Simulation summary

- cubic In4Ir4Ba3 (I-43m, no. 217): r2SCAN D_calc 9.56 g/cc, cohesion energy 4.44 eV per atom, N(E_F) 0.90 per eV per atom
- orthorhombic InLiK2P2 (Ibam, no. 72): r2SCAN+rVV10 D_calc 2.93 g/cc, cohesion energy 2.85 eV per atom
- hexagonal K3Sb: r2SCAN D_calc 2.307 g/cc, mean distance to the closest neighbouring atom 3.545 Å, a-axis length 6.074 Å, cell parameter along the c axis 10.77 Å, K-site bond distance averaged over the first neighbor shell 3.854 Å [experiment: density = 2.35 g/cm³ (Na3As type), a = 6.03, c = 10.69 Å (α)]
- YbRh2Ge2 (I4/mmm): r2SCAN D_calc 9.95 g/cc, energy above the convex hull of competing phases -86 meV atom⁻¹, cohesion energy 5.04 eV per atom, N(E_F) 0.49 per eV per atom
- hexagonal MgLi3B4 (P-6m2, no. 187): r2SCAN D_calc 1.68 g/cc, cohesion energy 4.06 eV per atom, N(E_F) 0.135 per eV per atom
- ecandrewsite (TiZnO3): r2SCAN D_calc 5.20 g/cc, energy above the convex hull of competing phases 9 meV atom⁻¹, cohesion energy 5.59 eV per atom [experiment: density = 5.16 g/cm³]
- orthorhombic BiPbCs (Imm2, no. 44): r2SCAN+rVV10 D_calc 7.26 g/cc, cohesion energy 2.56 eV per atom
- orthorhombic Ga2Ca (Imma, no. 74): r2SCAN D_calc 4.74 g/cc, energy above the convex hull of competing phases 22 meV atom⁻¹, cohesion energy 3.17 eV per atom, N(E_F) 0.26 per eV per atom
- orthorhombic MnBaF4 (Cmc21, no. 36): r2SCAN+U D_calc 4.66 g/cc, energy above the convex hull of competing phases -5 meV atom⁻¹ [experiment: density = 4.59 g/cm³]
- VO2(M1): r2SCAN D_calc 4.72 g/cc, cohesion energy 6.07 eV per atom, N(E_F) 0.42 per eV per atom [experiment: density = 4.65 g/cm³ (monoclinic, X-ray density), cohesive energy = 5.96 eV per atom (heats of formation)]
- tetragonal AgLuSe2 (P-421m, no. 113): r2SCAN+rVV10 D_calc 7.90 g/cc, energy above the convex hull of competing phases 0 meV atom⁻¹, cohesion energy 4.63 eV per atom [experiment: AgLuSe2 (orthorhombic, AgErSe2 type, P212121): density = 7.64 g/cm³ (X-ray density)]
- MoO3 (P31m): r2SCAN D_calc 3.89 g/cc, energy above the convex hull of competing phases 11 meV atom⁻¹, cohesion energy 5.60 eV per atom [experiment: MoO3 (Pnma): density = 4.7 g/cm³ (298 K); MoO3 (orthorhombic, Pnma): cohesive energy = 2136 kJ/mol (atomization energy at 0 K)]
- TaW2Co3P3 (Amm2): PBE D_calc 12.11 g/cc, energy above the convex hull of competing phases 26 meV atom⁻¹, cohesion energy 6.15 eV per atom, N(E_F) 0.77 per eV per atom
- orthorhombic ReLaO2N (Pnma, no. 62): r2SCAN D_calc 9.79 g/cc, energy above the convex hull of competing phases 224 meV atom⁻¹, cohesion energy 6.34 eV per atom
- monoclinic N2H8I4 (C2/m, no. 12): r2SCAN+rVV10 D_calc 3.18 g/cc, energy above the convex hull of competing phases 31 meV atom⁻¹, cohesion energy 2.82 eV per atom
- TaN (P63/mmc): PBEsol D_calc 15.28 g/cc, mean distance to the closest neighbouring atom 2.220 Å, a-axis length 2.890 Å, cell parameter along the c axis 5.861 Å, d_min(Ta–any atom) 2.220 Å [experiment: a = 3.048, c = 4.918 Å (diffraction); TaN (hexagonal, P-62m): density = 14.1 g/cm³ (directly measured, not X-ray density)]
- tetragonal TiRb3F6 (I4/mmm, no. 139): r2SCAN+U D_calc 3.60 g/cc, energy above the convex hull of competing phases 23 meV atom⁻¹
- cubic ordered Na0.25Li0.75H (Pm-3m, no. 221): PBEsol D_calc 1.036 g/cc, mean distance to the closest neighbouring atom 2.124 Å, a-axis length 4.248 Å, mean bond length at the Li site for 6-fold coordination 2.124 Å, mean bond length at the Na site for 6-fold coordination 2.124 Å
- monoclinic AlMg3N3 (P2/m, no. 10): r2SCAN D_calc 2.86 g/cc, energy above the convex hull of competing phases 15 meV atom⁻¹, cohesion energy 4.41 eV per atom [experiment: AlMg3N3 (hexagonal): density = 2.8 g/cm³]
- hexagonal TiCuLi3S4 (P63mc, no. 186): r2SCAN+D4 D_calc 2.60 g/cc, energy above the convex hull of competing phases 122 meV atom⁻¹
- LaCoGe2 (R-3m): r2SCAN D_calc 7.37 g/cc, energy above the convex hull of competing phases 92 meV atom⁻¹, cohesion energy 4.66 eV per atom, N(E_F) 0.57 per eV per atom
- KMnHCl2 (P4/mmm): r2SCAN+rVV10 D_calc 2.79 g/cc, cohesion energy 3.25 eV per atom
- orthorhombic MnS2 (Pnnm, no. 58): r2SCAN D_calc 3.50 g/cc, energy above the convex hull of competing phases 90 meV atom⁻¹, cohesion energy 3.74 eV per atom [experiment: MnS2 (hauerite, Pa-3): density = 3.5 g/cm³ (specific gravity of natural mineral)]
- tetragonal GaIn6Sm (P4/mmm, no. 123): r2SCAN D_calc 7.54 g/cc, N(E_F) 0.426 per eV per atom
- tetragonal CrS (P42/mmc, no. 131): PBE D_calc 3.59 g/cc, cohesion energy 3.98 eV per atom [experiment: CrS (phase not stated): density = 3.97 g/cm³ (powder), cohesive energy = 824 kJ/mol (heats of formation)]
- rhombohedral Bi2Cl9 (R-3, no. 148): r2SCAN D_calc 2.77 g/cc, cohesion energy 2.17 eV per atom
- orthorhombic MgKCl3: r2SCAN D_calc 2.34 g/cc, energy above the convex hull of competing phases 9 meV atom⁻¹, cohesion energy 3.50 eV per atom [experiment: density = 2.34 g/cm³ (orthorhombic perovskite, single crystal, direct density measurement)]
- tetragonal CuMn3KP3 (P4/nmm, no. 129): r2SCAN D_calc 4.02 g/cc, cohesion energy 3.63 eV per atom, N(E_F) 0.34 per eV per atom
- rhombohedral TbKS2 (R-3m, no. 166): r2SCAN+rVV10 D_calc 4.25 g/cc, energy above the convex hull of competing phases -201 meV atom⁻¹
- rhombohedral Mo3Y2O12 (R32, no. 155): PBE D_calc 2.90 g/cc, energy above the convex hull of competing phases 21 meV atom⁻¹, cohesion energy 6.39 eV per atom [experiment: Mo3Y2O12 (tetragonal, P-421m): density = 4.79 g/cm³]
- hexagonal MoAlC2 (P-6m2, no. 187): PBEsol D_calc 5.364 g/cc, mean distance to the closest neighbouring atom 2.010 Å, a-axis length 3.481 Å, cell parameter along the c axis 4.334 Å, mean distance between the molybdenum site and the 4 closest atoms 2.049 Å
- trigonal Ga2Co6Se7S2 (P31m, no. 157): r2SCAN D_calc 5.08 g/cc, energy above the convex hull of competing phases 22 meV atom⁻¹, cohesion energy 3.85 eV per atom